At the PBEsol+DMFT level, the (100) surface of SrPdNiSb2 (space group P4/nmm) (4.5 Å film) shows an electronic heat capacity coefficient γ of 10.825 mJ/(mol K²).
According to PBEsol+DMFT, CaTi2O4 (space group Cmcm) has an electronic heat capacity coefficient γ of 10.654 mJ/(mol K²).
At the PBEsol+DMFT level, LaNi2Sb2 (space group I4/mmm) shows an electronic heat capacity coefficient γ of 4.985 mJ/(mol K²).
At the PBEsol+DMFT level, rhombohedral V₂Si₅C₇ (space group R3m, #160) shows an electronic heat capacity coefficient γ of 17.00 mJ/(mol K²).
At the PBEsol+DMFT level, orthorhombic FeB (space group Cmcm, #63) shows an electronic heat capacity coefficient γ of 22.90 mJ/(mol K²). When FeB (Pnma) is measured, the Sommerfeld coefficient is 10.33 mJ/(mol K²).
At the PBEsol+DMFT level, TaRuSi (space group P21/m) shows an electronic heat capacity coefficient γ of 4.602 mJ/(mol K²). Experiment gives TaRuSi (Ima2) a Sommerfeld coefficient of 7.86 mJ/(mol K²) (at low temperatures, from the heat capacity, on a polycrystal).
At the PBEsol+DMFT level, the (100) surface plane of tetragonal BaNiSi (space group P4/nmm, #129) (slab thickness = 6.0 Å) shows an electronic heat capacity coefficient γ of 7.215 mJ/(mol K²).
According to PBEsol+DMFT, tetragonal TaNb₂Ge₂ (space group P4/mbm, #127) has an electronic heat capacity coefficient γ of 7.270 mJ/(mol K²).